Calculated properties

When tetragonal La2Pd4GeSb3 in P-4m2 is calculated with SevenNet-0 (machine-learned potential), the shear modulus (Hill average) is 17.77 GPa, the Young's modulus (Hill average) is 50.29 GPa, the elastic constant C11 is 121.5 GPa, the elastic constant C12 is 79.69 GPa, the elastic constant C13 is 91.73 GPa and the elastic constant C33 is 117.5 GPa.
We ran EV93 on NaAgAl2Se4 in I-4 and found that its mean electron mass is 0.22 electron masses.
When rhombohedral Y8SbAs3Te4 in R-3m is calculated with r2SCAN+rVV10, the elastic constant (C11) is 130 GPa, the elastic constant (C12) is 35.8 GPa, the elastic constant (C13) is 50.8 GPa, the elastic constant (C33) is 111 GPa, the elastic constant (C44) is 60.0 GPa and the elastic constant (C14) is -21.8 GPa.
We ran DFT-r2SCAN on orthorhombic Sr2Mg3 in Fdd2 and found that its shear modulus is 10.0 GPa, its Young's modulus is 26.2 GPa, its Poisson ratio is 0.31, its density is 2.33 g/cm³, its hydrostatic bulk modulus is 22.4 GPa and its universal anisotropy index is 0.53.
We ran DFT (LDA) on dolerophanite (Cu2O(SO4)) and found that its energy of formation is -1.18 eV per atom. In the lab, Cu2O(SO4) (C2/m) shows a formation enthalpy of -917 kJ/mol (powder, 298.15 K, HCl solution calorimetry).
When triclinic C14H12CoN8 in P-1 is calculated with r2SCAN+rVV10, the electrons per atom (filled shells, H 1s) is 0.7 and the band centre from the valence band top (filled shells, H 1s) is -6.29 eV.
When cubic Sr2CaIrO6 in Fm-3m is calculated with DFT-r2SCAN, the energy above hull is 49 meV/atom, the cohesive energy is 5.30 eV/atom, the density is 6.02 g/cm³ and the formation energy with spin-orbit coupling is -2.327 eV/atom.
When neutral antisite Zn on the Ti sublattice in tetragonal MgTi2Pt2CuZn2 in P-4m2 (supercell size: 32 atoms) is calculated with DFT-r2SCAN, the mean outward shift of the defect site's first shell of neighbours is -0.010 Å and the largest shift of a host atom is 0.216 Å.
We ran DFT-r2SCAN on monoclinic Ag6Te2Se in C2/m (remark: has imaginary modes; without LO-TO splitting) and found that its top optical phonon is 154 cm⁻¹.
When Al(111) in contact with SrO(001) is calculated with r2SCAN+rVV10 (remark: this method failed its lab check), the work of separation is 0.93 J/m², the work of adhesion (at most twice the metal's surface energy) is 0.93 J/m² and the contact angle is 96 degrees.
We ran DFT-r2SCAN on Pd3AgAu3 in P63/m and found that its electrons per atom (filled shells, Pd 4d) is 9.5, its band centre from the Fermi level (filled shells, Pd 4d) is -1.92 eV, its electrons per atom (filled shells, Ag 4d) is 9.8, its band centre from the Fermi level (filled shells, Ag 4d) is -4.06 eV, its electrons per atom (filled shells, Au 5d) is 9.7 and its band centre from the Fermi level (filled shells, Au 5d) is -3.94 eV.
We ran r2SCAN+rVV10 on cubic ZnS(110) on a c-BN(110) substrate and found that its work of separation is 0.21 J/m², its shortest distance across is 2.05 Å and its interface dipole is -0.30 eV.
When monoclinic C2H6F3NOSi in P21/c is calculated with r2SCAN+rVV10 shifted to the HSE06 gap, the onset of direct absorption at 1 per μm is 7.62 eV, the theoretical onset above band gap is 0.08 eV, the onset of direct absorption at 10 per μm is 7.74 eV, the direct absorption at 589 nm is 0.00 per μm and the efficiency of an ideal solar cell 0.5 μm thick by direct absorption is 0.0 %.
When Bi2Se3O10(110) on a LaOS(110) substrate is calculated with r2SCAN+rVV10, the work of separation is 0.74 J/m², the shortest distance across is 1.73 Å and the interface dipole is 0.99 eV.
We ran DFT-r2SCAN on Ti8Ir4PtAu3Zn2 in Cmmm and found that its energy of formation is -0.68 eV per atom.
We ran DFT-r2SCAN on orthorhombic Mg3Ga9Al2 in Immm and found that its energy of formation is -0.03 eV per atom.